Simulation summary

Compound & Symmetry & Method & Remark & Formation energy [eV atom⁻¹] & lab value \\
\hline
CaBi2S3Br2 & R-3m & r2SCAN+rVV10 & - & -1.11 & - \\
EuTcH8 & P4/nnc & r2SCAN meta-GGA & - & -0.19 & - \\
monoclinic Lu2O3 & C2/m & DFT (PBE) & - & -3.46 & Lu2O3 (Ia-3): formation enthalpy = -1878 kJ/mol (298 K) \\
Sr₁₉V₁₂O₄₉ & No. 143 & r2SCAN meta-GGA & - & -3.08 & - \\
L12-ordered Pt₃Cu & - & DFT (PBEsol) & - & -0.11 & - \\
ReB2-type osmium diboride & - & DFT (PBEsol) & - & -0.23 & - \\
wurtzite CdS & P63mc & r2SCAN+rVV10 & - & -0.79 & formation enthalpy = -161.9 kJ/mol, or -0.839 eV/atom (hexagonal) \\
LaBi₂O₄I & No. 123 & r2SCAN+rVV10 & - & -2.11 & - \\
Tl3NbS4 & I-43m & r2SCAN meta-GGA & - & -0.80 & - \\
Y3Au2Al4 & P-62m & r2SCAN meta-GGA & - & -0.71 & - \\
WMoSe4 & P-6m2 & r2SCAN meta-GGA & - & -0.68 & - \\
InSbTe2 & I41/amd & r2SCAN meta-GGA & - & -0.19 & - \\
ordered Cs₀.₇₅K₀.₂₅Cl & No. 221 & DFT (PBE) & - & -1.99 & - \\
NbRuCo2 & P4/mmm & DFT (PBEsol) & - & -0.17 & - \\
MnGaCrO₅ & No. 9 & r2SCAN+U & - & -2.06 & - \\
EuGe2-type CaSi2 & P-3m1 & WC & - & -0.45 & CaSi2 (6-layer polytype, R-3m): formation enthalpy = -113.4 kJ/mol (powder, 298 K, Knudsen effusion mass spectrometry and microbalance) \\
Ca₂Cd₂P₂Te & No. 166 & r2SCAN+rVV10 & - & -1.05 & - \\
KNaTi₂O₅ & No. 8 & r2SCAN meta-GGA & - & -2.88 & - \\
Y2Pd2Pb & P4/mbm & DFT (PBEsol) & - & -0.86 & - \\
CaInCl4 & C2/m & r2SCAN+rVV10 & - & -1.98 & - \\
Th2ScH6 & P-3m1 & r2SCAN+rVV10 & - & -0.59 & - \\
AlCu & No. 166 & DFT (PBE) & doubtful: it includes the strain energy of another functional's geometry & -0.11 & AlCu (C2/m): formation enthalpy = -9.5 kcal/mol (298 K) \\
Li2MnSe2 & Pmma & r2SCAN+rVV10 & - & -1.18 & - \\
Ca₂BN₂(N₃) & No. 12 & r2SCAN+rVV10 & - & -0.88 & - \\
double perovskite Cs2AgAsCl6 & Fm-3m & r2SCAN+rVV10 & - & -1.50 & - \\
BPS₄ (boron thiophosphate) & No. 82 & r2SCAN meta-GGA & - & -0.35 & - \\
fluorite-type AuIn₂ & - & DFT (PBE) & - & -0.24 & formation enthalpy = -18 kcal/mol, or -0.26 eV/atom (298.15 K) \\
YMgAg & P-62m & DFT (PBE) & - & -0.30 & - \\
CoFeCl₄ & No. 74 & r2SCAN+rVV10 & - & -1.11 & - \\
BaGaSiH & No. 156 & r2SCAN+rVV10 & - & -0.55 & - \\
Be3ScO3(BO3) & R3 & r2SCAN meta-GGA & - & -2.94 & - \\
ordered Mo₀.₅W₀.₅N & No. 187 & r2SCAN meta-GGA & - & -0.30 & - \\